According to HSE06 hybrid DFT, LiSb3O4Cl2 (Amm2) (+1% biaxial strain in the (100) plane) has a lattice parameter a of 5.274 Å, a lattice parameter b of 5.344 Å, a c-axis length of 11.94 Å, a crystallographic density D$_{x}$ of 5.003 g/cm3, a mean NN distance of 2.317 Å and a minimum distance from Li to its nearest neighbors of 2.067 Å.

According to r2SCAN+D3(BJ), C$_{18}$H$_{12}$N$_{4}$ (P$\bar{1}$, triclinic) (1.5 GPa) has a lattice parameter a of 6.268 Å, a lattice parameter b of 7.207 Å, a c-axis length of 7.728 Å, a crystallographic density D$_{x}$ of 1.459 g/cm3, a mean NN distance of 1.139 Å and a minimum distance from C to its nearest neighbors of 1.080 Å. Measurements on C18H12N4 (P-1) find a = 6.389, b = 7.608, c = 8.311 Å (single crystal, 295 K, single-crystal X-ray diffraction, on the paper's own axes).

According to r2SCAN meta-GGA, NaCl-type indium monoselenide has a lattice parameter a of 5.864 Å.

According to r2SCAN meta-GGA, Ge4 Zr3 (Cmcm, orthorhombic) ((100) biaxial strain, ε = +2%) has a lattice parameter a of 3.713 Å, a lattice parameter b of 10.26 Å, a c-axis length of 14.14 Å, a crystallographic density D$_{x}$ of 6.956 g/cm3, a mean NN distance of 2.745 Å and a minimum distance from Ge to its nearest neighbors of 2.701 Å.

According to r2SCAN meta-GGA, AlNbO4 (I-4m2) (+2% biaxial strain in the (001) plane) has a lattice parameter a of 3.879 Å, a c-axis length of 9.267 Å, a crystallographic density D$_{x}$ of 4.380 g/cm3, a mean NN distance of 1.930 Å, a minimum distance from Al to its nearest neighbors of 1.889 Å and a longest Al–X distance (X = first-shell neighbor) of 1.969 Å.

According to r2SCAN meta-GGA, ordered ZrSb$_{0.5}$P$_{0.5}$ (P6$_{3}$/mmc, hexagonal) has a lattice parameter a of 3.844 Å, a c-axis length of 13.32 Å, a crystallographic density D$_{x}$ of 6.532 g/cm3 and a mean NN distance of 2.696 Å.

According to r2SCAN meta-GGA, Ba2CdSe2F2 (P-4m2) has a lattice parameter a of 4.290 Å, a c-axis length of 9.546 Å, a crystallographic density D$_{x}$ of 5.511 g/cm3 and a mean NN distance of 2.665 Å.

At the DFT (PBEsol) level, Gd3 O1 Sc1 (Pm$\bar{3}$m, cubic) (1.5 GPa) (remark: not the ground state) shows a lattice parameter a of 4.793 Å, a crystallographic density D$_{x}$ of 8.034 g/cm3, a mean NN distance of 2.595 Å, a minimum distance from O to its nearest neighbors of 2.396 Å, a longest O–X distance (X = first-shell neighbor) of 2.396 Å and a relative change in volume ΔV/V$_{0}$ of -2.090 %.

At the r2SCAN meta-GGA level, a Bi substitutional on Te (site 1 of 3) in Cd4 Hg4 S5 Te3 (Pm, monoclinic) (1 out of 6) shows a lattice parameter a of 7.478 Å, a lattice parameter b of 4.323 Å, a c-axis length of 14.62 Å, a ⟨d⟩ from the doped site to its 4 NNs of 2.817 Å and a per-atom volume change ΔV/V$_{0}$ of -0.076 %.

According to r2SCAN meta-GGA, a P substitutional on C in Al2 C1 Ta3 (P4$_{1}$32, cubic) (1 out of 4) has a lattice parameter a of 7.150 Å, a ⟨d⟩ from the doped site to its 6 NNs of 2.399 Å and a per-atom volume change ΔV/V$_{0}$ of 3.924 %.

According to HSE06+D3, Fe2B2O5 (P-1) (remark: D3 may have made this false) has a lattice parameter a of 3.229 Å, a lattice parameter b of 6.103 Å, a c-axis length of 9.309 Å, an interaxial angle alpha of 104.21 degrees, a crystallographic angle β of 90.48 degrees and a lattice angle γ of 91.84 degrees. In experiments on it, a = 3.239, b = 6.168, c = 9.387 Å (single crystal, single-crystal X-ray diffraction, on the paper's own axes).

At the DFT (PBEsol) level, Cu1 Rb1 S3 Zr1 (Cmcm, orthorhombic) shows a lattice parameter a of 3.721 Å, a lattice parameter b of 14.576 Å and a c-axis length of 9.698 Å. In the lab, Cu1 Rb1 S3 Zr1 (Cmcm) shows a = 3.76 Å (single crystal, 293 K, single-crystal X-ray diffraction, on the paper's own axes).

At the rev-vdW-DF2 level, L12 Pd$_{3}$Sn shows a lattice parameter a of 4.010 Å. In experiments on it, a = 3.97 Å (cubic (fcc)).

At the r2SCAN meta-GGA level, a two-dimensional crystal of Se1 Te1 W1 shows a lattice parameter a of 3.375 Å, a lattice parameter b of 6.243 Å and a thickness d from the bottommost to the topmost atom of 3.732 Å.

According to r2SCAN meta-GGA, Ba2 Ir1 O6 Zn1 (Fm$\bar{3}$m, cubic) (remark: not the ground state) has a lattice parameter a of 8.096 Å, a crystallographic density D$_{x}$ of 7.864 g/cm3, a mean NN distance of 2.142 Å, a minimum distance from O to its nearest neighbors of 1.941 Å and a longest O–X distance (X = first-shell neighbor) of 2.107 Å.

According to HSE06+D3, C$_{14}$H$_{4}$S$_{12}$ (P2$_{1}$, monoclinic) (-1.6% [100] uniaxial strain) has a lattice parameter a of 6.381 Å, a lattice parameter b of 18.23 Å, a c-axis length of 9.045 Å, a crystallographic density D$_{x}$ of 1.859 g/cm3, a mean NN distance of 1.432 Å and a minimum distance from S to its nearest neighbors of 1.732 Å.

According to r2SCAN meta-GGA, Sr2RhCoSi2 (P-4m2) (+1.2% biaxial strain in the (001) plane) has a lattice parameter a of 4.033 Å, a c-axis length of 8.950 Å, a crystallographic density D$_{x}$ of 4.487 g/cm3, a mean NN distance of 2.631 Å, a minimum distance from Sr to its nearest neighbors of 3.234 Å and a longest Sr–X distance (X = first-shell neighbor) of 3.364 Å.

At the SCAN level, Be$_{2}$SiO$_{4}$ (beryllium silicate) (R$\bar{3}$, rhombohedral) shows a lattice parameter a of 12.444 Å and a c-axis length of 8.230 Å. As measured, Be2SiO4 (R-3) has a = 12.472, c = 8.252 Å (phenacite).

According to r2SCAN meta-GGA, B19 TiPt (Pmma, orthorhombic) has a lattice parameter a of 4.607 Å, a lattice parameter b of 2.764 Å, a c-axis length of 4.853 Å, a crystallographic density D$_{x}$ of 13.05 g/cm3, a mean NN distance of 2.742 Å and a minimum distance from Pt to any other atom of 2.742 Å. Experiment gives it a = 4.592, b = 2.761, c = 4.838 Å (powder, on the paper's own axes).

At the r2SCAN+D3(BJ) level, C$_{26}$H$_{18}$Se$_{2}$ (P$\bar{1}$, triclinic) (0.5 GPa) shows a lattice parameter a of 9.778 Å, a lattice parameter b of 10.20 Å, a c-axis length of 10.88 Å, a crystallographic density D$_{x}$ of 1.766 g/cm3, a mean NN distance of 1.171 Å and a minimum distance from Se to its nearest neighbors of 1.911 Å. Experiment gives C26H18Se2 (P-1) a = 10.598, b = 11.575, c = 9.947 Å (single crystal, 292.2 K, single-crystal X-ray diffraction, on the paper's own axes).

According to r2SCAN meta-GGA, Ag7 Au2 (P$\bar{3}$1m, trigonal) has a lattice parameter a of 5.038 Å and a c-axis length of 7.083 Å.

According to r2SCAN meta-GGA, Hf2NbMo3 (R-3m) has a lattice parameter a of 5.351 Å, a c-axis length of 13.33 Å, a crystallographic density D$_{x}$ of 11.12 g/cm3 and a mean NN distance of 2.836 Å.

According to HSE06 hybrid DFT, Lu1 O1 P1 Zn1 (R$\bar{3}$m, rhombohedral) (+1.2% [0001] uniaxial strain) has a lattice parameter a of 3.835 Å, a c-axis length of 30.38 Å, a crystallographic density D$_{x}$ of 7.398 g/cm3, a mean NN distance of 2.288 Å, a minimum distance from O to its nearest neighbors of 2.224 Å and a longest O–X distance (X = first-shell neighbor) of 2.281 Å.

According to optB88-vdW, Pd(IO$_{3}$)$_{2}$ (palladium iodate) (Pbca, orthorhombic) has a lattice parameter a of 5.792 Å, a lattice parameter b of 6.028 Å and a c-axis length of 15.202 Å. Experiment gives it a = 5.839, b = 6.037, c = 15.071 Å (293 K, diffraction, on the paper's own axes).

According to optB88-vdW, Na1 S2 Yb1 (R$\bar{3}$m, rhombohedral) has a lattice parameter a of 3.944 Å and a c-axis length of 19.672 Å. In experiments on it, a = 3.904 Å (tabulated as the in-plane octahedron edge).

According to r2SCAN+D3(BJ), Zr2SnPtSe8 (P3m1) has a lattice parameter a of 3.774 Å and a c-axis length of 23.95 Å.

At the DFT-LDA level, klockmannite copper(II) selenide shows a lattice parameter a of 3.909 Å and a c-axis length of 16.976 Å. Measurements on CuSe (P63/mmc) find a = 3.939, c = 17.25 Å (α, klockmannite, sub-cell, X-ray diffraction).

At the HSE06+D3 level, C2H6N10S2 (P-1) (+0.5% biaxial strain in the (001) plane) shows a lattice parameter a of 5.464 Å, a lattice parameter b of 5.853 Å, a c-axis length of 7.116 Å, a crystallographic density D$_{x}$ of 1.808 g/cm3, a mean NN distance of 1.249 Å and a minimum distance from C to its nearest neighbors of 1.327 Å.

According to r2SCAN meta-GGA, Cu3 K1 S2 (R$\bar{3}$m, rhombohedral) has a lattice parameter a of 3.966 Å, a c-axis length of 23.89 Å, a crystallographic density D$_{x}$ of 4.498 g/cm3 and a mean NN distance of 2.530 Å. Measurements on Cu3 K1 S2 (CsAg3S2 type, C2/m) find a density of 4.46 g/cm³ (X-ray density, X-ray diffraction).

At the r2SCAN meta-GGA level, Ba1 Pd1 Zn2 (R$\bar{3}$m, rhombohedral) shows a lattice parameter a of 4.420 Å, a c-axis length of 17.11 Å, a crystallographic density D$_{x}$ of 6.447 g/cm3 and a mean NN distance of 2.767 Å.

At the r2SCAN meta-GGA level, In3 La1 Mg1 Pt1 (Pmma, orthorhombic) ((001) biaxial strain, ε = -3%) shows a lattice parameter a of 8.111 Å, a lattice parameter b of 4.268 Å, a c-axis length of 7.753 Å, a crystallographic density D$_{x}$ of 8.697 g/cm3, a mean NN distance of 2.789 Å and a minimum distance from Mg to its nearest neighbors of 2.580 Å.

At the r2SCAN meta-GGA level, C2 P1 Sb1 Sc4 (P$\bar{6}$m2, hexagonal) shows a lattice parameter a of 3.419 Å, a c-axis length of 13.40 Å, a crystallographic density D$_{x}$ of 4.367 g/cm3 and a mean NN distance of 2.456 Å.